crystal	space group	case	method	remark	result	measured
BaSm2S4	Pnma, No. 62	temperature: 600 K	r2SCAN+rVV10	-	frequency below which heat is carried (50%) 42 cm-1; frequency below which heat is carried (90%) 101 cm-1	-
Cu2CoSe3	P321, No. 150	-	r2SCAN+rVV10	-	formation energy -0.2 eV/atom	-
SnCl2	P21/m	-	DFT-r2SCAN	-	volume 31 Å³/atom	SnCl2 (Pnma): volume = 26.49 Å³/atom (diffraction)
Rb2TlVSe4	I-42m, No. 121	-	r2SCAN+rVV10	-	nearest neighbours (V–Se) 2.29 Å; nearest neighbours (Tl–Se) 3.05 Å; nearest neighbours (Rb–Se) 3.36 Å	-
MgZrZn2	P4/mmm, No. 123	(110) surface, 4.4 Å thick film	DFT-r2SCAN	-	work function 3.5 eV	-
tilasite (CaMg(AsO4)F)	-	hole carriers	HSE06+SOC	The holes are so heavy that they may hop rather than move in bands, which the calculation assumes	Seebeck coefficient at 600 K (doping 1e+18 per cm³) 847 μV/K; Seebeck coefficient at 600 K (doping 1e+19 per cm³) 649 μV/K; Seebeck coefficient at 600 K (doping 1e+20 per cm³) 451 μV/K; Seebeck coefficient at 600 K (doping 1e+21 per cm³) 260 μV/K	-
C14 HfAl2	P63/mmc	-	r2SCAN, corrected for spin-orbit coupling	-	formation energy -0.5 eV/atom	-
CaY2S4	Pnma	electrons	r2SCAN+SOC	-	Seebeck coefficient at 900 K (doping 1e+18 per cm³) -569 μV/K; Seebeck coefficient at 900 K (doping 1e+19 per cm³) -371 μV/K; Seebeck coefficient at 900 K (doping 1e+20 per cm³) -183 μV/K	-
Sb2S3	C2/m	-	HSE06+SOC	-	undoped carriers of each sign (900 K) 4.9e+15 per cm³	-
C16H14O7	P-1, No. 2	-	r2SCAN+rVV10	-	energy above hull 260 meV/atom; cohesive energy 5.10 eV/atom; density 1.49 g/cm³	-
Na5SnP3	P21/c, No. 14	-	DFT-r2SCAN	-	elastic constant (C11) 62.7 GPa; elastic constant (C12) 19.3 GPa; elastic constant (C13) 25.2 GPa; elastic constant (C22) 48.4 GPa; elastic constant (C23) 19.2 GPa; elastic constant (C33) 56.4 GPa	-
Na2MnSiSe4	P-4, No. 81	-	MACE-MPA-0+D3(BJ) (machine-learned potential)	doubtful: it relaxed to a cell whose proportions differ from the given one's by over 8%	lowest optical phonon at the zone centre (negative if imaginary) -45.61 cm⁻¹	-
ZnSiAsP	Cc	-	DFT-r2SCAN	-	formation energy -0.3 eV/atom	-
TaNi3	Pm-3m	on the lattice of TaRh3	PET-OMat-S (machine-learned potential)	-	shear modulus (Hill average) 26.67 GPa; Young's modulus (Hill average) 72.20 GPa; elastic constant C11 112.0 GPa; elastic constant C12 67.12 GPa; elastic constant C44 29.96 GPa; Poisson's ratio (Hill average) 0.353	-
Na2NiIO6	C2/m	-	DFT-r2SCAN	-	sizes of spin moments (with spin-orbit coupling, Ni) 1.86 μB; sizes of spin moments (with spin-orbit coupling, O) 0.17 μB; net spin moment (with spin-orbit coupling) 2.99 μB per formula unit	-
Hf2NiZnN	P4/nmm, No. 129	-	DFT-r2SCAN	-	nearest neighbours (Hf–N) 2.17 Å; nearest neighbours (Zn–Zn) 2.42 Å; nearest neighbours (Ni–Zn) 2.53 Å	-
MnPd5As	P4/mmm, No. 123	up-up-down spin configuration	WC	doubtful	energy relative to the parallel start 78.55 meV per Mn atom	-
Sn4ZrS4Se6	P3m1, No. 156	-	PET-OMAD-S+D3(BJ) (machine-learned potential)	-	bulk modulus 44 GPa	-
Sc2Ga5Al	Pbam	-	DFT-r2SCAN	-	shear modulus 51.0 GPa; Young's modulus 127 GPa; Poisson ratio 0.25; density 5.73 g/cm³; hydrostatic bulk modulus 84.5 GPa; universal anisotropy index 0.05	-
GdCrOSe2	C2/m, No. 12	-	DFT-r2SCAN	-	bulk modulus 100 GPa	-
BaAl2O4 (barium monoaluminate)	Ama2, No. 40	temperature: 300 K	DFT-r2SCAN	-	median speed (heat carriers) 2.5 km/s	-
Fe2Pd6Al	Fmmm	-	DFT-r2SCAN	-	plasma frequency 5.24 eV; rms Fermi velocity 5.70 ×10⁵ m/s; resistivity times mean free path 13.1 ×10⁻¹⁶ Ω m²; lowest plasma frequency 5.01 eV; highest plasma frequency 5.49 eV; resistivity times mean free path along best axis 11.7 ×10⁻¹⁶ Ω m²	-
Hf2Ni2Pd2InAl	P-4m2	-	DFT-r2SCAN	-	plasma frequency 4.30 eV; rms Fermi velocity 4.37 ×10⁵ m/s; resistivity times mean free path 12.0 ×10⁻¹⁶ Ω m²; lowest plasma frequency 4.25 eV; highest plasma frequency 4.32 eV; resistivity times mean free path along best axis 11.6 ×10⁻¹⁶ Ω m²	-
vasilite (Pd16S7)	-	-	DFT-r2SCAN	-	shear modulus 34.5 GPa; Young's modulus 95.9 GPa; Poisson ratio 0.39; density 8.82 g/cm³; hydrostatic bulk modulus 143 GPa; universal anisotropy index 0.30	-